Within DFT (r2SCAN), SrCaGaGeN in P21/m is found to have a rms displacement along one axis at 0 K (Sr) of 0.043 Å, a rms displacement along one axis at 0 K (Ca) of 0.050 Å, a rms displacement along one axis at 0 K (Ga) of 0.042 Å, a rms displacement along one axis at 0 K (Ge) of 0.045 Å and a rms displacement along one axis at 0 K (N) of 0.063 Å. IrNi$_{2}$O$_{6}$Zn in R3 was studied in r2SCAN+U, where its formation energy equals -1.15 eV per atom. Within PET-OMat-S+D3(BJ) (machine-learned potential), Mn$_{2}$Na$_{2}$NiO$_{6}$ in R3 (remark: without LO-TO splitting) is found to have a highest zone-center phonon of 595 cm⁻¹. CoFeLa$_{2}$ in R3m was studied in r2SCAN+SOC, where its orbital moments (spins along c, Co) equals 0.049 μB and its orbital moments (spins along a, Co) equals 0.044 μB. Within DFT (PBEsol), As substituting for Te in MgHgTe2 in I-42d (1 in 20) is found to have a substitution energy of 1.39 eV. Within r2SCAN shifted to the HSE06 gap+SOC, K2Ge3Te5 in C2/m is found to have a direct absorption at 589 nm of 21 per μm and an efficiency of an ideal solar cell 0.5 μm thick by direct absorption of 4.2 %. Within r2SCAN with HSE06 band edges, a v(Ga) center in CuGa2AsS2 in #119 (growth conditions giving the lowest defect formation energy) is found to have a formation energy with Fermi level at valence band top (charge -3) of 4.21 eV. Ag$_{2}$Au$_{4}$Zn$_{9}$ in P$\bar{3}$m1 was studied in DFT (r2SCAN), where its volume equals 15.7 Å³ per atom. Cl$_{3}$H$_{3}$S$_{3}$TiZr$_{2}$ in Cm was studied in r2SCAN+D3(BJ)-ATM, where its volume equals 16.3 Å³ per atom. Within DFT (r2SCAN), LaO$_{4}$Pd$_{3}$ in Pm$\bar{3}$n is found to have a unscreened plasma energy of free electrons of 2.43 eV, a lowest plasmon of 22.53 eV, a sunlight absorbed by an opaque piece of 63 %, a daylight through a 10 nm film of 47 % and a mean interband ε2 from 800 to 2500 nm of 8.6. In5AlAs2Sb4 in P3m1 (+1% biaxial strain in the (0001) plane) was studied in DFT (PBEsol), where its energy relative to the unstrained cell equals 1.822 meV/atom and its mean in-plane stress, positive in tension equals 0.917 GPa. WRu2 in C2/m was studied in DFT (r2SCAN), where its states at Fermi level with spin-orbit coupling equals 0.70 per eV per atom and its cohesive energy with spin-orbit coupling equals 6.58 eV/atom. Within DFT (r2SCAN), La$_{3}$O$_{9}$Re$_{2}$ in P$\bar{1}$ is found to have a strongest infrared line of 600 cm-1, a strongest infrared line's intensity of 1165 km/mol, a total infrared intensity of 14366 km/mol and a highest polar longitudinal frequency of 719 cm-1. the GaSb$_{0.75}$P$_{0.25}$–InP heterointerface, pseudomorphic on InAs$_{0.5625}$P$_{0.4375}$(001) was studied in HSE06+SOC, where its hole barrier from the first layer into the second equals 0.790 eV, its calculated first layer's gap equals 0.643 eV and its calculated second layer's gap equals 1.176 eV. CeMgZn in P6$_{3}$/mmc was studied in SevenNet-l3i5 (machine-learned potential), where its bulk modulus equals 42 GPa. Within DFT (r2SCAN), Ba$_{2}$GePd$_{6}$Te in C2/m is found to have a calculated band gap of 0.00 eV. Ce3CuSnS7 in P63 was studied in DFT (r2SCAN), where its bulk over shear modulus equals 2.18, its longitudinal sound speed equals 4.21 km/s, its transverse sound speed equals 2.24 km/s, its mean sound speed equals 2.51 km/s, its Debye temperature equals 262 K and its minimum lattice thermal conductivity equals 0.60 W/(m K). Within DFT (r2SCAN), MgZrRh4Zn2 in P4/mmm is found to have a permittivity at 633 nm (ε1) of 1.9 and a permittivity at 633 nm (ε2) of 24. When CePd2As2 (I4/mmm) is measured, the saturation moment per atom is 0.4 μB (tetragonal ThCr2Si2-type, single crystal, in a saturating field, 2 K, isothermal magnetisation). CePd2As2 in I4/mmm was studied in DFT (r2SCAN), where its magnetisation equals 0.11 T and its spin polarisation at Fermi level equals 11 %. Nb2Pd2Pt in Immm was studied in DFT (r2SCAN), where its volume equals 15.8 Å³ per atom. Within r2SCAN+DMFT at 600 K with a fixed double counting, paramagnetic, from the conductivity under 0.5 eV, Co$_{3}$Sc$_{2}$Si$_{5}$ in C2/c (double counting: fixed, kelvin: 600, wavelength: 555) is found to have a plasma energy of the conductivity under 0.5 eV by DMFT of 3.30 eV. β-sodium lithium sulfate in P31c was studied in DFT (r2SCAN), where its electrons per atom (filled shells, S 3p) equals 1.2, its band centre from the valence band top (filled shells, S 3p) equals -5.82 eV, its electrons per atom (filled shells, O 2p) equals 5.0 and its band centre from the valence band top (filled shells, O 2p) equals -2.52 eV. Within hybrid DFT (HSE06), La2Zr2O5S2 in I4/mmm (at 6 GPa) is found to have a lowest optical phonon at the zone centre (negative if imaginary) of 53.98 cm⁻¹. LaO$_{3}$Pt in P2$_{1}$/m was studied in DFT (r2SCAN), where its mean Bader charge (La) equals 2.17 e, its mean Bader charge (Pt) equals 1.09 e and its mean Bader charge (O) equals -1.08 e.